We ran r2SCAN+U on monoclinic Na3LiCuTeO6 [C2] and found that its Cu local moment is 0.71 μ_B.

We ran r2SCAN+rVV10 on rhombohedral K4Y3NpS8 [R-3m] and found that its Np local moment is 3.61 μ_B.

When tetragonal MnAu2 [I4/mmm] is calculated with r²SCAN, the Mn local moment is 4.15 μ_B and the Au local moment is 0.03 μ_B. In experiments on it, the ordered moment is 3.6 μB (powder, for Mn, 0 K, neutron diffraction).

When monoclinic Cs2PuCl4F2 [C2/m] is calculated with r2SCAN+U, the Pu local moment is 3.47 μ_B.

When Sc2ZrNi9 [P63/mmc] is calculated with r²SCAN, the Sc local moment is -0.05 μ_B and the Zr local moment is -0.06 μ_B.

We ran r²SCAN on orthorhombic Mn3Pt4Cu [Pmmm] and found that its Cu local moment is 0.06 μ_B.

When Sc4NiC2 [Cmcm] is calculated with r²SCAN, the Ni local moment is -0.05 μ_B.

We ran r²SCAN on rhombohedral MnIr2Al4 [R-3m] and found that its Mn local moment is 3.51 μ_B and its Ir local moment is 0.03 μ_B.

We ran r2SCAN+U+rVV10 on Cs3Cr2Cl7 [I4/mmm] and found that its Cr local moment is 3.55 μ_B.

When cubic Fr2NaUCl6 [Fm-3m] is calculated with r2SCAN+U, the U local moment is 2.71 μ_B.

When trigonal KCdNpCl6 [P-31c] is calculated with r2SCAN+rVV10, the Np local moment is 3.69 μ_B.

When tetragonal MgPa4O10 [I4/m] is calculated with r²SCAN, the Pa local moment is 0.38 μ_B.

We ran r²SCAN on orthorhombic FeNi2Pd5 [Pbam] and found that its Fe local moment is 3.48 μ_B and its Ni local moment is 0.97 μ_B.

We ran r2SCAN+rVV10 on monoclinic Pb2CuCl6 [P2_1/c] and found that its Cu local moment is 0.58 μ_B.

When tetragonal MnFeZn2 [P4mm] is calculated with r²SCAN, the Mn local moment is 3.69 μ_B and the Fe local moment is 2.89 μ_B.

We ran r²SCAN on orthorhombic SrCuPu2N4 [Cmcm] and found that its Cu local moment is -0.18 μ_B and its Pu local moment is 3.43 μ_B.

When rhombohedral Mn2PdCuSb2 [R3m] is calculated with r²SCAN, the Pd local moment is 0.14 μ_B and the Cu local moment is 0.09 μ_B.

When Ag2Ta2O7 [Fd-3m] is calculated with r²SCAN, the Ag local moment is 0.41 μ_B.

We ran r2SCAN+U on CrTi3V2(PO4)6 [R3] and found that its Cr local moment is 2.39 μ_B.

When trigonal Li2AmF6 [P-31m] is calculated with r²SCAN, the Am local moment is 4.54 μ_B.

When monoclinic Na2UNp2S6 [C2/m] is calculated with r2SCAN+rVV10, the U local moment is 2.07 μ_B and the Np local moment is 3.56 μ_B.

We ran r²SCAN on cubic CrMnRhGa [F-43m] and found that its Cr local moment is -2.99 μ_B, its Mn local moment is 3.77 μ_B, its Rh local moment is 0.36 μ_B and its Ga local moment is 0.03 μ_B.

We ran r2SCAN+rVV10 on rhombohedral PaHTeI [R3m] and found that its Pa local moment is 0.78 μ_B and its Te local moment is -0.05 μ_B.

When TlNp2Br6 [C2/m] is calculated with r2SCAN+rVV10, the Np local moment is 3.99 μ_B.

When orthorhombic NaPuO3 [Pnma] is calculated with r2SCAN+U, the Pu local moment is 2.77 μ_B.

When Ni(NH3)4(SCN)2 [C2/m] is calculated with r2SCAN+rVV10, the Ni local moment is 1.64 μ_B.

We ran r2SCAN+rVV10 on rhombohedral Rb3Y3NpTe8 [R-3m] and found that its Np local moment is 3.27 μ_B.

We ran r²SCAN on orthorhombic TiCoRhCu [Pmmm] and found that its Ti local moment is -0.41 μ_B, its Co local moment is 1.37 μ_B and its Rh local moment is 0.16 μ_B.

We ran r²SCAN on tetragonal BaMnAm2S5 [I4/mcm] and found that its Mn local moment is 3.82 μ_B and its Am local moment is 6.01 μ_B.

When tetragonal Ag2AlSnSe4 [I-4] is calculated with r2SCAN+rVV10, the Sn local moment is 0.11 μ_B and the Se local moment is 0.09 μ_B.

We ran r²SCAN on monoclinic Ra2AmF8 [C2/m] and found that its Am local moment is 4.53 μ_B.

When tetragonal ZrTi4Fe5 [P4/mmm] is calculated with r²SCAN, the Zr local moment is -0.52 μ_B.